First-principles data

Experimentally, C7H6N2 (P21) has a volume of 9.55 Å³/atom (110 K, diffraction). According to HSE06+D3, C7H6N2 (space group #4) has a volume of 9.5 Å³/atom. According to DFT (r2SCAN), Mo7Co (space group #229) has a net magnetic moment of 0.32 μB/atom. According to LDA (VWN), L12 YPt3 has a density of states within about 0.2 eV of the Fermi level of 0.761 states/eV per atom. According to r2SCAN+rVV10 with HSE06 band edges, the V_{Tb} defect in CsTbZnSe3 (space group #63) (in the growth limit that most favours this defect) (remark: further charges may be stable) has a formation energy with Fermi level in mid gap of 1.27 eV. According to r2SCAN+SOC, hole-type charge carriers in CsCuF4 (space group #140) (remark: The holes are so heavy that they may hop rather than move in bands, which the calculation assumes) has a Seebeck coefficient at 600 K (doping 1e+18 per cm³) of 866 μV/K, a Seebeck coefficient at 600 K (doping 1e+19 per cm³) of 668 μV/K, a Seebeck coefficient at 600 K (doping 1e+20 per cm³) of 470 μV/K and a Seebeck coefficient at 600 K (doping 1e+21 per cm³) of 272 μV/K. At the r2SCAN+rVV10 level, BaLaAgSe2S (space group Cmcm) shows a band centre from the valence band top (filled shells, La 4f) of -1.12 eV, an electrons per atom (filled shells, Se 4p) of 5.0, a band centre from the valence band top (filled shells, Se 4p) of -1.59 eV, an electrons per atom (filled shells, S 3p) of 5.0 and a band centre from the valence band top (filled shells, S 3p) of -2.43 eV. At the r2SCAN+U+rVV10 shifted to the HSE06 gap level, Cr(NH3)2F3 (space group #12) shows a refractive index at 589 nm (along b) of 1.53, a refractive index at 589 nm (at 20° from c) of 1.56 and a refractive index at 589 nm (at 22° from a) of 1.59. According to hybrid DFT (HSE06), Rb4CeO4 (space group #2) has a calculated least direct gap of 3.36 eV and a calculated band gap with spin-orbit coupling of 3.31 eV.